{"compound": "LiSn2Sb2", "space_group": "R-3m", "method": "linear response in PBEsol", "total EPC strength": 0.72}
{"compound": "SnO2", "space_group": "No. 122", "measured": "SnO2 (P42/mnm): Poisson's ratio = 0.291 (polycrystal, 293 K), transverse speed of sound = 3.81 km/s, Debye temperature = 570 K; SnO2 (cassiterite, P42/mnm): longitudinal speed of sound = 6.95 km/s (mean value for mineral)", "method": "PBEsol", "elastic modulus C33 [GPa]": 12.33, "elastic modulus C44 [GPa]": 4.42, "Poisson's ratio (Voigt–Reuss–Hill average)": 0.317, "longitudinal sound speed in the polycrystalline material [km/s]": 2.309, "S-wave velocity of the polycrystalline material [km/s]": 1.194, "Debye temperature ΘD from the average sound velocity [K]": 142.3}
{"compound": "RbTaB6O12", "space_group": "P213", "method": "HSE06", "computed bandgap energy [eV]": 6.44}
{"compound": "Ga2AlP2As", "space_group": "No. 156", "system": "(0001) biaxial strain, ε = -1.2%", "method": "GFN1-xTB (tight binding)", "volume per atom [Å³/atom]": 22.0}